Compound & Symmetry & Case & expt. & Method & Remark & Computed band gap E_g [eV] \\
\hline
Mg8SeTe7 & Fmm2 & +1.5% biaxial strain in the (100) plane, other dimensions held & - & HSE06 & - & 2.96 \\
Sc2Pd3Pt & R-3m & on the lattice of Sc2Co3Pt & - & WC & - & 0.00 \\
scheelite-type ZrGeO4 & - & - & - & HSE06 & - & 5.83 \\
Ba3BiRuIrO9 & Cc & - & - & HSE06 & - & 1.51 \\
BaNiIrSi2 & I-4m2 & - & - & r2SCAN & - & 0.00 \\
NiTi2S4 & C2/m & - & - & HSE06 & - & 0.38 \\
Ba6PoO8 & No. 225 & - & - & HSE06 & - & 3.23 \\
Mg3Ga2S6 & No. 146 & - & - & HSE06 & - & 3.21 \\
K2La2O(BO3)2 & No. 14 & - & - & HSE06 & - & 5.87 \\
Sr3CaS4 & No. 123 & (110) surface, slab thickness = 14.7 Å & - & vdW-DF2 & - & 2.51 \\
BiIn2AsO6 & No. 146 & - & - & HSEsol & - & 4.24 \\
Ni8FeS8 & No. 225 & - & - & HSE06 & - & 0.00 \\
CdIn2GeN4 & Cmc21 & - & - & DD-r²SCANH with spin-orbit coupling & - & 1.05 \\
rock salt CaO & No. 225 & 8 GPa & CaO (NaCl type, Fm-3m) at ambient pressure: band gap 7.0 eV (approximate value) & HSE06 & - & 5.30 \\
CuF3 & No. 182 & ε_biax = -3% in the (10-10) plane & - & GAM & - & 0.00 \\
ZrPd3Au4 & No. 71 & - & - & r2SCAN & - & 0.00 \\
ZnAl2P4H4 & No. 82 & - & - & HSEsol & - & 2.95 \\
CdHg2Zn2Se5 & No. 160 & ε_biax = +2.4% in the (0001) plane & - & LDA & - & 0.00 \\
TaVMo & No. 74 & shear strain of +3.6% between the [010] and [001] directions & - & TM & - & 0.00 \\
PtPdNi4 & No. 216 & lattice parameters set to MnPdNi4 values & - & PBEsol+SOC & - & 0.00 \\
Sb2O3 & No. 43 & - & Sb2O3 (phase not stated): band gap 4.2 eV & HISS & - & 4.38 \\
Sc3Tl2InTe6 & No. 12 & - & - & HSE06 & - & 0.42 \\
CsKPaF6 & No. 163 & - & - & HSE06 & - & 2.99 \\
Ca3WO6 & No. 148 & - & Ca3WO6 (P21/c): band gap 3.6 eV (powder, diffuse reflectance) & GW (G0W0 from r²SCAN) & - & 5.58 \\
SrLiZn & No. 129 & - & - & HSE06 & doubtful: it relaxed to a cell whose proportions differ from the given one's by over 8% & 0.00 \\
Zr3TaS8 & R-3m & - & - & r²SCAN+rVV10 & - & 0.00 \\
Mg2Zn2CdO5 & No. 8 & - & - & DD-PBE0 & - & 3.39 \\
zinc blende CdS & No. 216 & +1% biaxial strain in (110), no Poisson relaxation & unstrained CdS (sphalerite, F-43m): band gap 2.42 eV (298 K) & PBEsol & - & 0.94 \\
LiBC & R3m & - & - & vdW-DF3-opt2 & - & 1.27 \\
Zn3OF4 & Cc & - & - & HSE06 & - & 3.88 \\
Sc2SbSe & No. 187 & - & - & AM05+SOC & - & 0.00 \\
Li4HgN2 & No. 166 & - & - & HSE06 & - & 1.22 \\